{"formula": "sodium orthothiostannate", "sg": "No. 114", "xc": "DFT-r2SCAN", "calculated smallest same-k valence-to-conduction gap with SOC [eV]": 2.64}
{"formula": "CrB-type YSi", "sg": "Cmcm", "case": "-1.5% uniaxial strain along [010]", "xc": "CHGNet 0.3.0 (machine-learned potential)", "minimum optical phonon frequency ω_min at the Γ point (imaginary modes negative) [cm^-1]": 72.45}
{"formula": "Hf6Zr2Mn", "sg": "No. 189", "xc": "DFT-r2SCAN", "first-neighbor distance r(Hf–Mn) [Å]": 2.92, "first-neighbor distance r(Hf–Zr) [Å]": 3.02}
{"formula": "Pt12Sn3Bi", "sg": "No. 123", "xc": "DFT-r2SCAN", "mean Pt Bader volume [Å³]": 17.4, "mean Sn Bader volume [Å³]": 13.6, "mean Bi Bader volume [Å³]": 16.7}
{"formula": "dirubidium sulfide", "sg": "No. 194", "xc": "HSE06+D3", "formation energy per atom [eV atom⁻¹]": -1.02, "experiment": "Rb2S (Fm-3m): formation enthalpy -83.2 kcal/mol (298 K)"}
{"formula": "hexagonal MoTe2(0001) on a stannite Cu2CdSnTe4(101) substrate", "xc": "r2SCAN+rVV10 with HSE06 band edges", "valence band offset E_v(MoTe2) − E_v(Cu2CdSnTe4) [eV]": -0.19, "conduction band offset E_c(MoTe2) − E_c(Cu2CdSnTe4) [eV]": 0.51}
{"formula": "Hf2InAl", "sg": "No. 123", "xc": "DFT-r2SCAN", "incompressibility [GPa]": 111}
{"formula": "ScPd5Al", "sg": "No. 123", "xc": "DFT-r2SCAN", "density of states at the Fermi level [per eV per atom]": 0.34}
{"formula": "Sr3Pd7Al2", "sg": "No. 12", "case": "V_Sr^× center (16-fold site), 36-atom cell, from the pure elements", "xc": "MACE-MPA-0 (machine-learned potential)", "formation energy [eV]": 1.72}
{"formula": "ScCrTeO6", "sg": "No. 163", "xc": "r2SCAN+U", "mass per unit volume [g cm⁻³]": 5.28, "decomposition energy ΔE_d (compound minus competing phases) [meV atom⁻¹]": 21}
{"formula": "Ta4Ir5Ga", "sg": "No. 47", "xc": "DFT-r2SCAN", "imaginary part of the interband dielectric function at 0.5 eV": 60, "imaginary part of the interband dielectric function at 0.75 eV": 40, "imaginary part of the interband dielectric function at 1 eV": 24, "imaginary part of the interband dielectric function at 1.25 eV": 14, "imaginary part of the interband dielectric function at 1.5 eV": 13, "imaginary part of the interband dielectric function at 2 eV": 20}
{"formula": "Sn5PSe4", "sg": "I4/mmm", "xc": "r2SCAN+rVV10", "plasma frequency [eV]": 3.43, "root-mean-square Fermi velocity [×10⁵ m/s]": 6.40, "figure of merit ρ_0λ [×10⁻¹⁶ Ω m²]": 27.8, "ω_p,min [eV]": 2.30, "ħω_p (max) [eV]": 3.88, "product of resistivity and electron mean free path along the most favourable axis [×10⁻¹⁶ Ω m²]": 21.9}
{"formula": "C8H6AgN3O2", "sg": "P21/c", "xc": "r2SCAN+rVV10", "energy above hull (E_hull) [meV atom⁻¹]": 289, "cohesive energy (E_coh) [eV atom⁻¹]": 5.06, "mass per unit volume [g cm⁻³]": 2.35}
{"formula": "CaYCuTe3", "sg": "No. 11", "case": "at 300 K", "xc": "r2SCAN+rVV10", "upper cut-off frequency enclosing 50% of the integrated spectral thermal conductivity κ(ω) for 100 nm grains [cm^-1]": 35, "upper cut-off frequency enclosing 90% of the integrated spectral thermal conductivity κ(ω) for 100 nm grains [cm^-1]": 127}
{"formula": "Cd2HgSTe2", "sg": "No. 119", "case": "Hg_S^× center, 30-atom cell", "xc": "HISS", "calculated widest gap in the density of states around E_F [eV]": 0.720, "calculated energy gap between occupied and unoccupied states [eV]": 0.355, "total magnetization of the cell [μB]": 2, "maximum atom-resolved spin moment [μB]": 0.198}
{"formula": "Mg30TiVO32", "sg": "No. 123", "xc": "r2SCAN+U", "electron effective mass m* [m_0]": 0.37}
{"formula": "La3Au8Al3", "sg": "No. 71", "xc": "DFT-r2SCAN", "mean atomic volume [A^3/atom]": 21.2}
{"formula": "IrGe", "sg": "No. 194", "xc": "DFT-r2SCAN", "DOS at the Fermi level (SOC included) [per eV per atom]": 0.37}
{"formula": "HfZr3Ti2N6", "sg": "No. 164", "xc": "PET-OMat-S (machine-learned potential)", "minimum optical phonon frequency ω_min at the Γ point (imaginary modes negative) [cm^-1]": 81.38}
{"formula": "Sn3Te4", "sg": "R-3m", "case": "+0.75% biaxial strain in the (0001) plane", "xc": "DFT-HSE06", "calculated E_g [eV]": 0.00}
{"formula": "CaV0.25Mn0.75O3", "sg": "No. 62", "case": "disordered solid solution", "xc": "r2SCAN+U", "mean atomic volume [A^3/atom]": 10.6}
{"formula": "Ta2Ni3S8", "sg": "No. 55", "case": "at 600 K", "xc": "DFT-r2SCAN", "median group velocity of heat-carrying phonons along the direction of lowest thermal conductivity [km/s]": 1.7, "median lifetime of the phonons responsible for heat conduction along the hardest heat-flow direction [ps]": 43}
{"formula": "IrPtCo3Al5", "sg": "No. 99", "xc": "DFT-PBEsol", "remark": "doubtful", "D(E) averaged from about 0.2 eV below to about 0.2 eV above E_F [states/eV per atom]": 0.392}
{"formula": "WTi2S6", "sg": "No. 187", "xc": "rev-vdW-DF2", "D(E) averaged from about 0.2 eV below to about 0.2 eV above E_F [states/eV per atom]": 0.287}
{"formula": "Cs4B9Se9", "sg": "P-1", "xc": "r2SCAN+rVV10 shifted to the HSE06 gap", "zero-frequency electronic refractive index": 2.06, "electronic contribution to the dielectric constant": 4.24, "real refractive index (589 nm)": 2.14, "birefringence in the long-wavelength limit": 0.015, "refractive-index anisotropy at 589 nm": 0.016, "Abbe coefficient": 17}
{"formula": "Ca4As3", "sg": "No. 55", "case": "O_As center, site 4g at 0.14 0.86 0", "xc": "DFT-HSE06", "remark": "further charges may be stable", "charge-state transition level (+1/0) referenced to the VBM [eV]": 1.08, "charge-state transition level (+1/0) under the CBM [eV]": 0.05}
{"formula": "ferrous thiocyanate", "sg": "No. 12", "xc": "r2SCAN+rVV10", "mean atomic volume [A^3/atom]": 16.4, "experiment": "volume 16.92 Å³/atom (10 K, diffraction)"}
{"formula": "CsTlO2", "sg": "No. 194", "xc": "DFT-HSE06", "calculated E_g [eV]": 2.11}
{"formula": "cadmium diarsenide", "sg": "No. 92", "xc": "r2SCAN+rVV10", "average on-site harmonic force constant for cadmium [N/m]": 88, "average on-site harmonic force constant for arsenic [N/m]": 159}
{"formula": "SnW2O8", "sg": "No. 13", "xc": "DFT-r2SCAN", "electron effective mass m* [m_0]": 0.92}
{"formula": "K2CuO2", "sg": "No. 71", "xc": "DFT-HSE06", "formation energy per atom [eV atom⁻¹]": -0.98}
{"formula": "monoclinic wolframite scandium orthoniobate", "case": "Zr_Sc center", "xc": "r2SCAN with HSE06 band edges", "remark": "further charges may be stable", "emission linewidth at room temperature for hole capture by the 0 charge state [eV]": 0.64}